With r2SCAN with HSE06 band edges, we obtain for a Cl atom occupying an O lattice site (Cl_O) in TaZnO3F (space group P-1) (site 2i at 0.21 0.38 0.9) a PL FWHM (300 K, hole capture, initial charge 0) of 0.61 eV.

Calculations on ZrLaKO4 (space group P-421m) with r²SCAN yield an atomic volume of 16.1 A^3/atom.

With r2SCAN+U, we obtain for Ti2Fe4O9 (space group P-1) a K/μ of 2.68, a longitudinal wave velocity of 7.66 km s⁻¹, a shear wave velocity of 3.82 km s⁻¹, an average elastic wave velocity v_m of 4.29 km s⁻¹, a Debye temperature T_D of 584 K and a lower limit of lattice thermal conductivity of 1.8 W/m·K.

Calculations on pyrophanite (TiMnO3) (space group R-3) (on the r2SCAN+U structure) with G0W0@HSE06 with spin-orbit coupling yield a calculated E_g of 4.18 eV.

With HSE, we obtain for GaAl2MoSc2 (space group C2/m) a bulk elastic modulus of 116 GPa.

Calculations on Hf4Ru12C3 (space group P4/mmm) with r²SCAN yield a number of 5d electrons per hafnium atom in filled states of 2.8, a centre of gravity of the occupied Hf 5d states with respect to the Fermi energy of -2.70 eV, a number of 4d electrons per ruthenium atom in filled states of 7.1, a centre of gravity of the occupied Ru 4d states with respect to the Fermi energy of -2.64 eV, a number of 2p electrons per carbon atom in filled states of 3.1 and a centre of gravity of the occupied C 2p states with respect to the Fermi energy of -5.80 eV.

With optB88-vdW, we obtain for Nb2Ta3VC6 (space group P3m1) (on the lattice of HfTa3Nb2C6) a DOS near E_F (about ±0.4 eV) of 0.412 states/eV per atom.

With r2SCAN+rVV10, we obtain for CsKCaCl4 (space group I4mm) a m_e* of 0.47 m_e.

With PET-OMat-S (machine-learned potential), we obtain for SnAg2GeTe4 (space group Fmm2) a lowest zone-center optical phonon frequency (negative if imaginary) of 28.79 cm^-1.

With r²SCAN, we obtain for Ir2Rh2Fe (space group Immm) an electric field gradient (EFG) V_zz at iron nuclei of 1.81 ×10²¹ V/m², an electric field gradient (EFG) V_zz at rhodium nuclei of 1.72 ×10²¹ V/m² and an EFG asymmetry parameter η at the Rh site of 0.52.

With r2SCAN+rVV10 with HSE06 band edges, we obtain for an O atom occupying a Cl lattice site (O_Cl) in SiS2-type BeCl2 a number of unpaired electrons per defect of charge +1 of 0.00, a number of unpaired electrons per defect of charge 0 of 1 and a number of unpaired electrons per defect of charge -1 of 0.00.

Calculations on Ti7MnSr5Ba3O24 (space group Cm) with r2SCAN+U yield a number of 2p electrons per oxygen atom in filled states of 5.1 and an occupied O 2p band center relative to the valence band maximum of -2.21 eV.

With r²SCAN, we obtain for a (111)-oriented cubic Laves phase Pt2Sr surface (outermost layer half a layer of Pt, subsurface Sr) an E_surf of 1.16 J/m^2.

Calculations on zinc-blende HgTe (-2.4% biaxial strain in the (001) plane) with PET-MAD-S 1.6+D3(BJ) (machine-learned potential) yield a lowest zone-center optical phonon frequency (negative if imaginary) of 106.8 cm^-1, an isotropic average of the lattice thermal conductivity tensor at 300 K of 1.179 W/m·K, a κ_L perpendicular to c at 300 K of 1.137 W/m·K, a κ_L along the c axis at 300 K of 1.264 W/m·K and a Tr(κ_L)/3 at 300 K with zero isotopic mass variance of 1.183 W/m·K. Measurements on unstrained HgTe (F-43m) find a thermal conductivity of 0.02 W/(cm K) and a thermal conductivity of 2.5 W/(m K) (300 K). Measurements on unstrained HgTe (sphalerite, F-43m) find a thermal conductivity of 2 W/(m K) (300 K).

With PBEsol+D3, we obtain for CN2OS2 (space group P212121) (at 2 GPa) (remark: doubtful: it relaxed to a cell whose proportions differ from the given one's by over 8%) a calculated E_g of 1.76 eV.

With r²SCAN, we obtain for GaCa3N (space group Pm-3m) a C11 of 103 GPa, a C12 of 30.6 GPa and a C44 of 43.4 GPa.

Calculations on Ti3ZrSb4 (space group R3) with r²SCAN yield a number of 4d electrons per zirconium atom in filled states of 3.4, a centre of gravity of the occupied Zr 4d states with respect to the Fermi energy of -2.27 eV, a number of 3d electrons per titanium atom in filled states of 3.0, a centre of gravity of the occupied Ti 3d states with respect to the Fermi energy of -1.56 eV, a number of 5s electrons per antimony atom in filled states of 1.6 and a centre of gravity of the occupied Sb 5s states with respect to the Fermi energy of -9.91 eV.

Calculations on a (11-20)-oriented CuAuBa2As2 surface (space group P-6m2) (8.8 Å film) with PET-MAD-S 1.6 (machine-learned potential) yield an E_surf of 0.67 J/m^2.

Calculations on Mg5Ag6Zn (space group Immm) with r²SCAN yield an energy width ΔE of the hyperbolic window of 0.00 eV and an average interband ε₂ between 800 and 2500 nm of 16.

Calculations on ScLuRb2S4 (space group P2/m) with r²SCAN yield an ε(0) of 12.4.

With r2SCAN with HSE06 band edges, we obtain for a Se-site vacancy (V_Se) in HfCu2Se3 (space group C2/m) (site 4i at 0.42 0 0.65) a zero-phonon line for hole capture in charge state +1 of 0.95 eV, a d_FC (hole capture, initial charge state +1) of 0.40 eV, an average vibrational quantum for hole capture by a center of charge +1 of 15 meV, a HR factor S, lower limit (h⁺ capture, charge state +1) of 26.0, a classical nonradiative hole-trapping barrier (defect charge +1 before capture) of 0.20 eV and a PL band maximum ħω_max for radiative capture of a VBM hole in charge state +1 of 0.56 eV.

With r2SCAN+rVV10, we obtain for P-3m1 MgCl2(0001) on P63/mmc InSe(0001), fit 2 a work of separation per unit area of 0.174 J/m^2, a shortest film–substrate distance of 3.54 angstrom and an interface dipole barrier of -0.0517 eV.

Calculations on Pa2RbBr8 (space group P-1) with r2SCAN+rVV10 shifted to the HSE06 gap yield a n_∞ of 2.57, an ion-clamped dielectric constant of 6.62, a RI at 589 nm of 1.81, a long-wavelength birefringence of 1.392, a Δn(589 nm) of 0.528 and a direct absorption edge (α = 1 μm⁻¹) of 0.81 eV.

With r²SCAN, we obtain for Zn2AuLa3 (space group P4/mmm) an imaginary dielectric function ε_2 (interband only) at 3 eV of 7.2 and an imaginary dielectric function ε_2 (interband only) at 5 eV of 7.9.